Q: What does SevenNet-l3i5+D3(BJ) (machine-learned potential) give for a two-dimensional (2D) nanosheet of monoclinic HfSn₂SSe₅ (Cm) (1L)?
A: The energy of cleavage is 0.37 J m⁻².

Q: What does r²SCAN+rVV10 give for tetragonal BaTiO₃ (P4mm)?
A: The mean atomic volume is 12.8 A^3/atom.
Experimentally, it has a volume of 12.86 Å³/atom (diffraction).